Simulation summary

Crystal	Space group	Case	Method	Remark	Result	observed
LiOsO₃	R32	-	r2SCAN meta-GGA	-	maximum atomic magnetic moment μ_max 0.95 μB; volume magnetization μ0M 0.00 T; energetic preference for ferromagnetism over the lowest-lying alternative ordering -176 meV per magnetic atom	-
antiperovskite Sc₃InN	Pm3̄m	-	DFT (PBEsol)	-	electronic density of states near the Fermi level (within about 0.2 eV) 0.460 states/eV per atom; Voigt–Reuss–Hill shear modulus 88.97 GPa; Hill Young's modulus EH 212.2 GPa; second-order elastic constant C11 234.3 GPa; second-order elastic constant C12 55.45 GPa; second-order elastic constant C44 88.66 GPa	-
ZnNiO2	P4/mmm	-	r2SCAN+U	-	volumetric mass density 6.87 g/cm³; energy relative to competing phases 54 meV/atom	-
Ca₃SbH(BH₄)₂	P2₁	-	HSE06 hybrid DFT	-	computed Eg^dir 2.69 eV; computed fundamental gap including spin–orbit effects 2.54 eV	-
Sr₃SnTe₄	Fmm2	-	r2SCAN+rVV10	-	computed electronic band gap 1.41 eV	-
RbOsOF₄	C2/m	-	r2SCAN+rVV10	-	maximum atomic magnetic moment μ_max 1.05 μB; volume magnetization μ0M 0.00 T; energetic preference for ferromagnetism over the lowest-lying alternative ordering -214 meV per magnetic atom	-
Ba₂Mg₄Bi₃As	Cm	-	DFT (PBEsol)	-	computed electronic band gap 0.53 eV	-
InB₃N₄	P4̄3m	-	r2SCAN meta-GGA	without LO-TO splitting	top zone-centre optical mode 1016 1/cm	-
Heusler ScNi₂Sn	Fm3̄m	-	PET-OMAD-S (machine-learned potential)	-	bulk modulus K 133 GPa	-
RhPtCu₂	P4/mmm	-	PET-OMat-S (machine-learned potential)	-	softest optical mode frequency at q = 0 (negative if unstable) 113.0 1/cm	-
PrSeS	P21/c	-	HSE06 hybrid DFT	4f levels left out	computed electronic band gap 1.37 eV	-
wurtzite BN	-	-1.5% uniaxial deformation along [0001]	DFT (PBE)	-	computed electronic band gap 5.36 eV	unstrained BN (hexagonal, P63/mmc): band gap 6.4 eV (approximate)
NaZnF3	Pm-3m	-	DFT (PBEsol)	-	softest optical mode frequency at q = 0 (negative if unstable) -82.77 1/cm; direction-averaged optical dielectric constant 2.259; directionally averaged long-wavelength refractive index 1.503; ne − no 0.000	NaZnF3 (Pnma): refractive index 1.44 (powder, at 589 nm, grain immersion in white light)
CdGeN2	R-3m	-	PET-OMAD-S (machine-learned potential)	without LO-TO splitting	top zone-centre optical mode 601 1/cm	-
Pt2H	Cm	-	r2SCAN+rVV10	-	cell volume per atom 11.9 A^3/atom	-
EuAl₂Se₄	Cccm	-	r2SCAN+rVV10	-	volumetric mass density 4.78 g/cm³; energy relative to competing phases -54 meV/atom; cohesive energy of the solid 4.39 eV/atom	EuAl2Se4 (orthorhombic): density 4.75 g/cm³ (X-ray density)
Mn₄Fe₅Co	P4/nmm	-	r2SCAN meta-GGA	-	total magnetic moment per atom 1.54 μB/atom	-
Cu₂InScO₄	R3̄m	-	DFT (PBEsol)	doubtful	direction-averaged optical dielectric constant 5.776; Tr(κL)/3 at 300 K 15.13 W/(m·K); lattice contribution to the thermal conductivity normal to the c axis at 300 K 16.56 W/(m·K); c-axis lattice thermal conductivity at 300 K 12.26 W/(m·K); average lattice thermal conductivity of the isotopically pure crystal at 300 K 15.38 W/(m·K); directionally averaged long-wavelength refractive index 2.403	-
rutile GeO2	P42/mnm	-1.5% biaxial strain in the (001) plane	MACE-MPA-0 (machine-learned potential)	-	strain-induced change in total energy 4.756 meV/atom; mean in-plane stress σ∥ (positive = tensile) -5.432 GPa	-
Zr₃V₅Co	Imma	-	r2SCAN meta-GGA	-	volumetric mass density 6.71 g/cm³; energy relative to competing phases 31 meV/atom; cohesive energy of the solid 5.06 eV/atom; density of states at the Fermi level 1.07 per eV per atom	-
KRhZn₄	P4/mmm	-	r2SCAN meta-GGA	-	volumetric mass density 4.82 g/cm³; cohesive energy of the solid 2.02 eV/atom; density of states at the Fermi level 0.37 per eV per atom	-
Na₂CdS₂	Pbcn	element: Na, temperature: 600, vacancies: 2	PET-MAD, by classical dynamics	-	log₁₀ of the MD-simulated 600 K Na ionic conductivity σ (Na vacancy fraction 2%, universal MLIP, may be an upper limit) -0.58 S/cm; Arrhenius barrier E_act for Na diffusion at a vacancy fraction of 2% on Na sites, by MD with a universal ML force field 0.29 eV	-
1T-IrTe₂	-	-	DFT (PBE)	-	total magnetic moment per atom 0.00 μB/atom	-
Ag3Sn	Pm-3m	-	WC	-	⟨vF⟩ 11.72 10⁵ m/s	-